r2SCAN predicts that ScTi3As2 (space group I4mm) has a largest site-resolved magnetic moment of 0.53 μB, a μ_0M_s of 0.00 T, an absolute spin polarisation at the Fermi level of 0.00 % and an energy change from FM to the most stable non-FM ordering of -27 meV per magnetic atom. r2SCAN predicts that orthorhombic SmMnO₃ (remark: 4f moments left out) has a largest site-resolved magnetic moment of 3.24 μB, a μ_0M_s of 0.00 T and an energy change from FM to the most stable non-FM ordering of -6 meV per magnetic atom. r2SCAN predicts that LiZr₂Co₄Pd₂In₃ (space group Immm) has a largest site-resolved magnetic moment of 1.58 μB, a μ_0M_s of 0.00 T, an absolute spin polarisation at the Fermi level of 0.00 % and an energy change from FM to the most stable non-FM ordering of -63 meV per magnetic atom. r2SCAN predicts that NaSr₅Ti₄V₂N₁₂ (space group P4mm) has a largest site-resolved magnetic moment of 0.39 μB, a μ_0M_s of 0.00 T, an absolute spin polarisation at the Fermi level of 0.00 % and an energy change from FM to the most stable non-FM ordering of -7 meV per magnetic atom. r2SCAN predicts that Sc16Ge15RuO56 (space group R-3m) (remark: the magnetic order is undecided) has a largest site-resolved magnetic moment of 1.19 μB and a μ_0M_s of 0.03 T. r2SCAN+U+rVV10 gives InCr(BO3)2 (space group R-3) (remark: the magnetic order is undecided) a largest site-resolved magnetic moment of 2.46 μB, a μ_0M_s of 0.37 T and an energy change from FM to the most stable non-FM ordering of 0.0 meV per magnetic atom. r2SCAN+rVV10 gives η-Mn₃N₂ a largest site-resolved magnetic moment of 3.36 μB, a μ_0M_s of 0.00 T, an absolute spin polarisation at the Fermi level of 0.00 % and an energy change from FM to the most stable non-FM ordering of -258 meV per magnetic atom. Measurements on it find an ordered moment of 3.4 μB (for Mn, 11 K, neutron powder diffraction). PBEsol predicts that CaPuO₄ (space group R-3m) (remark: the magnetic order is undecided) has a largest site-resolved magnetic moment of 1.97 μB, a μ_0M_s of 0.32 T, an absolute spin polarisation at the Fermi level of 100 % and an energy change from FM to the most stable non-FM ordering of 2 meV per magnetic atom.